With r²SCAN, we obtain for orthorhombic Li2MgMn2O6 (C222_1) (remark: the magnetic order is undecided) a maximum local moment m_max of 2.52 μ_B, a magnetization of 0.00 T and a ferromagnetic stabilization energy relative to the lowest competing magnetic order of -0.2 meV per magnetic atom. With r2SCAN+U, we obtain for trigonal MgMnTeO6 (P312) a maximum local moment m_max of 2.59 μ_B, a magnetization of 0.00 T and a ferromagnetic stabilization energy relative to the lowest competing magnetic order of -3 meV per magnetic atom. With r²SCAN, we obtain for orthorhombic VNiGe (Pnma) a maximum local moment m_max of 1.72 μ_B, a magnetization of 0.00 T, a magnitude of the spin polarisation of the Fermi-level density of states of 0.00 % and a ferromagnetic stabilization energy relative to the lowest competing magnetic order of -109 meV per magnetic atom. Calculations on hocartite (Ag2FeSnS4) with r²SCAN yield a maximum local moment m_max of 3.27 μ_B, a magnetization of 0.00 T and a ferromagnetic stabilization energy relative to the lowest competing magnetic order of -11 meV per magnetic atom. Calculations on YMn2Si2 (I4/mmm) with SCAN yield a maximum local moment m_max of 2.31 μ_B, a magnetization of 0.00 T, a magnitude of the spin polarisation of the Fermi-level density of states of 0.00 % and a ferromagnetic stabilization energy relative to the lowest competing magnetic order of -29 meV per magnetic atom. In experiments on it, the ordered moment is 2.4 μB (for Mn, 80 K, neutron powder diffraction). Calculations on orthorhombic Co2Al (Pnma) with r²SCAN yield a maximum local moment m_max of 1.59 μ_B, a magnetization of 0.99 T, a magnitude of the spin polarisation of the Fermi-level density of states of 10 % and a ferromagnetic stabilization energy relative to the lowest competing magnetic order of 53 meV per magnetic atom. With r²SCAN, we obtain for Sc2HfN (P63/mmc) a maximum local moment m_max of 0.12 μ_B, a magnetization of 0.00 T, a magnitude of the spin polarisation of the Fermi-level density of states of 0.00 % and a ferromagnetic stabilization energy relative to the lowest competing magnetic order of -15 meV per magnetic atom. With r²SCAN, we obtain for tetragonal Mn2IrPd (P4/mmm) a maximum local moment m_max of 3.83 μ_B, a magnetization of 0.06 T, a magnitude of the spin polarisation of the Fermi-level density of states of 2 % and a ferromagnetic stabilization energy relative to the lowest competing magnetic order of -232 meV per magnetic atom. With r²SCAN, we obtain for tetragonal CaScMn4Si4 (P4/mmm) a maximum local moment m_max of 3.23 μ_B, a magnetization of 0.00 T, a magnitude of the spin polarisation of the Fermi-level density of states of 0.00 % and a ferromagnetic stabilization energy relative to the lowest competing magnetic order of -38 meV per magnetic atom. With r²SCAN, we obtain for orthorhombic MnNb2N3 (Cmcm) a maximum local moment m_max of 3.79 μ_B, a magnetization of 0.00 T, a magnitude of the spin polarisation of the Fermi-level density of states of 0.00 % and a ferromagnetic stabilization energy relative to the lowest competing magnetic order of -79 meV per magnetic atom. Calculations on GdNi2B2 (C2/c) with r²SCAN (remark: the magnetic order is undecided) yield a maximum local moment m_max of 7.01 μ_B, a magnetization of 1.38 T, a magnitude of the spin polarisation of the Fermi-level density of states of 2 % and a ferromagnetic stabilization energy relative to the lowest competing magnetic order of 2 meV per magnetic atom. With r2SCAN+U, we obtain for orthorhombic BaFe2O4 (Cmc2_1) a maximum local moment m_max of 3.67 μ_B, a magnetization of 0.00 T and a ferromagnetic stabilization energy relative to the lowest competing magnetic order of -313 meV per magnetic atom. Experimentally, it has an ordered moment of 3.74 μB (gamma, stuffed tridymite, orthorhombic Cmc2_1, for Fe, 300 K, neutron powder diffraction). With r²SCAN, we obtain for orthorhombic GdAg9Au17 (Imm2) (remark: the magnetic order is undecided) a maximum local moment m_max of 7.05 μ_B, a magnetization of 0.00 T, a magnitude of the spin polarisation of the Fermi-level density of states of 0.00 % and a ferromagnetic stabilization energy relative to the lowest competing magnetic order of -1 meV per magnetic atom. Calculations on Li16MgFe8B7O32 (P1) with HSE (remark: the magnetic order is undecided) yield a maximum local moment m_max of 3.80 μ_B, a magnetization of 0.17 T and a ferromagnetic stabilization energy relative to the lowest competing magnetic order of -44 meV per magnetic atom. With r2SCAN+U, we obtain for monoclinic HfTi3O5 (C2/m) a maximum local moment m_max of 0.96 μ_B, a magnetization of 0.00 T and a magnitude of the spin polarisation of the Fermi-level density of states of 0.00 %. With r²SCAN, we obtain for trigonal NiZr3Te6 (P-31m) a maximum local moment m_max of 0.76 μ_B, a magnetization of 0.03 T, a magnitude of the spin polarisation of the Fermi-level density of states of 36 % and a ferromagnetic stabilization energy relative to the lowest competing magnetic order of 9 meV per magnetic atom. With r2SCAN+rVV10, we obtain for rhombohedral FeF3 (R-3c) a maximum local moment m_max of 3.98 μ_B, a magnetization of 0.00 T and a ferromagnetic stabilization energy relative to the lowest competing magnetic order of -180 meV per magnetic atom. Measurements on it find an ordered moment of 4.45 μB (rhombohedral, for Fe, neutron diffraction) and a saturation magnetisation of 0.00402 T (300 K, weak ferromagnetic moment). With r²SCAN, we obtain for tetragonal CoSiO4 (I-4) a maximum local moment m_max of 3.03 μ_B, a magnetization of 0.00 T and a ferromagnetic stabilization energy relative to the lowest competing magnetic order of -47 meV per magnetic atom. Calculations on monoclinic Sr2ScMoO6 (P2_1/c) with r²SCAN yield a maximum local moment m_max of 0.52 μ_B, a magnetization of 0.09 T and a ferromagnetic stabilization energy relative to the lowest competing magnetic order of 6 meV per magnetic atom. With HSE, we obtain for orthorhombic CuFeO2 (Pna2_1) a maximum local moment m_max of 3.73 μ_B, a magnetization of 0.00 T and a ferromagnetic stabilization energy relative to the lowest competing magnetic order of -219 meV per magnetic atom. Measurements on CuFeO2 (delafosite, R-3m) find an ordered moment of 4.4 μB (for Fe). Measurements on CuFeO2 (delafossite, rhombohedral, R-3m) find a saturation moment per atom of 1.25 μB (powder, in a saturating field, 8 K, pulsed-field magnetization). With GGA-PBEsol, we obtain for monoclinic V20PTe15 (Pm) (remark: the magnetic order is undecided) a maximum local moment m_max of 0.89 μ_B, a magnetization of 0.00 T, a magnitude of the spin polarisation of the Fermi-level density of states of 4 % and a ferromagnetic stabilization energy relative to the lowest competing magnetic order of -11 meV per magnetic atom. Calculations on trigonal K5Ni4Fe2O16 (P-3m1) with r²SCAN (remark: the magnetic order is undecided) yield a maximum local moment m_max of 1.27 μ_B, a magnetization of 0.03 T and a magnitude of the spin polarisation of the Fermi-level density of states of 39 %. Calculations on MgFeCu2 (P-1) with r²SCAN (remark: the magnetic order is undecided) yield a maximum local moment m_max of 2.94 μ_B, a magnetization of 0.58 T, a magnitude of the spin polarisation of the Fermi-level density of states of 23 % and a ferromagnetic stabilization energy relative to the lowest competing magnetic order of 0.0 meV per magnetic atom. Calculations on anhydrous copper nitroprusside (CuFe(NO)(CN)5) with r2SCAN+rVV10 yield a maximum local moment m_max of 0.73 μ_B, a magnetization of 0.00 T and a ferromagnetic stabilization energy relative to the lowest competing magnetic order of -1 meV per magnetic atom.